Computed values

Crystal; Symmetry; System; Functional; Remark; Result; measured
rhombohedral gallium monosulfide; #166; +2.4% [11-20] uniaxial strain; HSE06+D3; -; "calculated min. direct gap 2.415 eV; reciprocal of the direction-averaged inverse hole effective mass 0.489 mₑ; E(ε) − E(0) 4.368 meV atom⁻¹; σ_uniaxial (tensile > 0) 2.551 GPa"; GaS (3-layer polytype, R-3m): band gap 2.55 eV (film, room-temperature photoluminescence)
rhombohedral ordered Mg0.2Hg0.6Zn0.2Te; #160; P = 4.5 GPa; MS0; doubtful: the gap is so narrow that the bands may be crossed or inverted; calculated min. direct gap 0.079 eV; -
brownmillerite In2O5Sr2; -; biaxially strained by +0.8% in the (100) plane; HSE; -; calculated min. direct gap 2.313 eV; -
orthorhombic ordered Cd0.5Mg0.5Te; #25; -; HSE; -; calculated min. direct gap 2.257 eV; -